Simulation summary

HSE06+D3(BJ) predicts that HfSeS4 in P-1 has a computed Eg of 1.5 eV.
HSE predicts that ordered Cs0.5K1.5CuAs in Pm has a computed Eg of 1.6 eV.
r²SCAN predicts that K3Ca2OsO6 in C2/m has a computed Eg of 1.7 eV.
HSE predicts that CuHg2BS4 in I-4 has a computed Eg of 1.2 eV.
HSE gives olivine-type Mg2GeS4 a computed Eg of 3.5 eV.
r2SCAN0 predicts that Cs2CdSn3Se8 in P2_12_12_1 (structure relaxed with r2SCAN+rVV10) has a computed Eg of 2.9 eV. As measured, it has a band gap of 2.16 eV (orthorhombic).
HSE gives In2TeS in P-6m2 a computed Eg of 0.7 eV.
HSE gives La4Ti3O12 in R-3 (+2.4% biaxial strain in the (11-20) plane, other dimensions held) a computed Eg of 4.5 eV. Experiment gives unstrained La4Ti3O12 (R-3) a band gap of 3.9 eV (powder, diffuse reflectance).
HSE gives Zn2GeAs3 in Cc a computed Eg of 0.0 eV.
LC-ωPBE predicts that Ba3La4Se9 in R3 has a computed Eg of 7.7 eV.
r²SCAN gives Ba12Au6Al in Im-3 a computed Eg of 0.0 eV.
GGA-PBEsol predicts that CrRhPtPd in P4mm (+3% biaxial strain parallel to (100)) has a computed Eg of 0.0 eV.
HSE predicts that Rb3CeU2O9 in P3m1 has a computed Eg of 2.9 eV.
HSE gives C20H20S4Sn in I-4 a computed Eg of 4.7 eV.
r2SCAN+rVV10 gives Ru4Pd4Ni in I4/mmm (uniaxial strain ε = +1% along [001]) a computed Eg of 0.0 eV.
r2SCAN+U predicts that MgNi2O3 in P-3m1 has a computed Eg of 3.9 eV.
HSE predicts that Zr2As2SeS in Imm2 has a computed Eg of 0.0 eV.
OFR2 gives Ta4SeS11 in Pm (remark: doubtful: the gap is so narrow that the bands may be crossed or inverted) a computed Eg of 0.1 eV.
HSE predicts that WRhAl2 in Cmmm has a computed Eg of 0.0 eV.
r²SCAN predicts that UFe2Si2 in I4/mmm has a computed Eg of 0.0 eV. Experimentally, it has a band gap of 0 eV (ThCr2Si2 type, a metal, no gap).
HSEsol predicts that CuInAu2Sn2 in R3m has a computed Eg of 0.0 eV.
HSE predicts that MnTa2Se2S4 in Cc has a computed Eg of 0.0 eV.
r2SCAN+D3(BJ) predicts that SrMgSi in Pnma has a computed Eg of 0.2 eV.
HSE predicts that Rb2Ag2SrBr6 in C2/m has a computed Eg of 3.8 eV.
GGA-PBEsol gives LaCdAg3Si2 in Amm2 a computed Eg of 0.0 eV.
HSE gives C4H4Ag2O4S in P2_1/c a computed Eg of 3.9 eV.
HSE12+SOC gives TiHfCAs in P6_3mc (at the lattice parameters of TiNbCAs) a computed Eg of 0.0 eV.
r²SCAN gives CsCrUO6(OH)·H2O in P2_1/c a computed Eg of 2.5 eV.
TM predicts that Au6In5 in C2/m (-4.5% [100] uniaxial strain, lateral dimensions fixed) (remark: doubtful: it relaxed to a cell whose proportions differ from the given one's by over 8%) has a computed Eg of 0.0 eV.
HSE predicts that rock-salt PbSe in Fm-3m has a computed Eg of 0.8 eV. When it is measured, the band gap is 0.27 eV (cubic, 300 K).
r²SCAN predicts that Ba3Nb2O7 in I4/mmm has a computed Eg of 0.0 eV.
HSEsol gives Tl2Hg4AlBr3Cl6 in P1 a computed Eg of 3.9 eV.